r²SCAN predicts that F4RbSc (space group Cmcm) has an effective mass of electrons of 4.30 mₑ. LDA predicts that Co2Sn3 (space group P-4c2) has a density of electronic states g(E) within roughly 0.4 eV on either side of the Fermi level of 0.760 states/eV per atom. r²SCAN predicts that Ti2CoIr2PdAl2 (space group P-4m2) has an average cobalt spin moment with its induced spin polarisation included of 1.57 μB. HSE06 with spin–orbit coupling gives the Si1−xGex (x = 0.40625)/Si1−xGex (x = 0.0625) heterojunction grown on Si(110) a CBM of the second layer relative to the first layer of -0.081 eV, a VBM of the first layer relative to the second layer of 0.376 eV, a theoretical energy gap of the first layer of 0.772 eV and a theoretical energy gap of the second layer of 1.068 eV. r2SCAN+U gives F8Fe3Na2 (space group C2/m) a density of states effective mass for electrons of 0.36 mₑ, a 300 K effective density of conduction-band states NC of 5.3e+18 cm⁻³, a separation between the lowest conduction band and the next one of the same spin of 4.72 eV, an absolute energy difference between the majority- and minority-spin conduction band edges of 0.35 eV, a valence-band density-of-states effective mass of 22 mₑ and a valence band effective density of states Nv at 300 K of 2.6e+21 cm⁻³. r²SCAN gives O6SiSr2Ti (space group P2_12_12_1) a crystallographic density Dx of 4.06 g/cm³, an energy relative to the most stable decomposition products of 66 meV/atom and a cohesion energy of 6.29 eV/atom. HSE06 gives AgCuSe2 (space group Immm) a theoretical energy gap of 0.0 eV. evGW0@PBEsol gives BeCd3Te4 (space group I-42m) a theoretical energy gap of 2.0 eV. PBEsol predicts that CoB (space group P63/mmc) has a crystallographic density Dx of 7.284 g/cm³, a mean nearest-neighbour distance of 1.957 angstrom, an a-axis length of 3.125 angstrom, a unit-cell parameter c of 3.760 angstrom and an average nearest-neighbor distance at the 6-coordinate Co site of 2.034 angstrom. Measurements on CoB (Pnma) find a density of 7.32 g/cm³ (theoretical density). r²SCAN gives Ni3RhSi4 (space group Pm) a C46 of -5.9 GPa. HSE06 gives LiAgB2S4 (space group I-4) (+3.38% shear strain between [110] and [001]) (remark: doubtful) a directional harmonic mean hole mass ⟨1/mh*⟩⁻¹ of 1.024 mₑ. r²SCAN predicts that Ca3Ga2Si2 (space group Immm) has an average Bader charge of Ca of 1.37 e, an average Bader charge of Ga of -0.64 e and an average Bader charge of Si of -1.42 e. PBEsol+DMFT gives Co5Ir2Pt3 (space group P3m1) a largest lasting magnetic moment of any d shell in the paramagnetic regime of 1.209 μB, a maximum short-time (τ = 0) d-shell moment of 1.766 μB and a m*/m_band of 2.375. SCAN+rVV10 gives germanium telluride (space group P3m1) an average volume per atom of 30 Å3/atom. When GeTe (Fm-3m) is measured, the volume is 27.16 Å³/atom (diffraction). r²SCAN predicts that the O 1s core level of Cu3Ta7O19 (space group P63/m) (reference: IrO2, in space group 136) has an EB measured from E_VBM of 529.86 eV, a shift in binding energy of -0.14 eV, an initial-state term of the binding energy shift ΔEB of -1.42 eV and a final-state contribution to the CLS of 1.28 eV. HSE06 gives Ca2Pt3Si (space group R-3m) (remark: without LO-TO splitting) a top zone-centre optical mode of 262 cm⁻¹.